First-principles data

## RhCoInAl in F-43m
r2SCAN results
remark: doubtful: the cells may be in different spin or electronic states, so their differences needn't come from the stated change
density of states within about 0.2 eV of the Fermi level: 0.591 states/eV per atom
mean Fermi velocity: 3.224 10⁵ m/s
shear modulus (Hill average): 57.78 GPa
Young's modulus (Hill average): 156.7 GPa
elastic constant C11: 228.6 GPa
elastic constant C12: 158.2 GPa

## BiSb3Te6 in Pm, no. 6
PET-OMAD-S+D3(BJ) (machine-learned potential) results
bulk modulus: 47 GPa
experiment: BiSb3Te6 (alloy, R-3m): bulk modulus = 39 GPa (ultrasonic pulse-echo)

## yttrium palladium silicide (YPd5Si2) in Immm, no. 71
r2SCAN results
mean Bader charge (Y): 1.82 e
mean Bader charge (Pd): -0.62 e
mean Bader charge (Si): 0.63 e

## calcium cobalt boride (Ca3Co8B6) in Fmmm, no. 69
r2SCAN results
nearest neighbours (Co–B): 1.98 Å
nearest neighbours (Ca–B): 2.78 Å
nearest neighbours (Ca–Co): 2.83 Å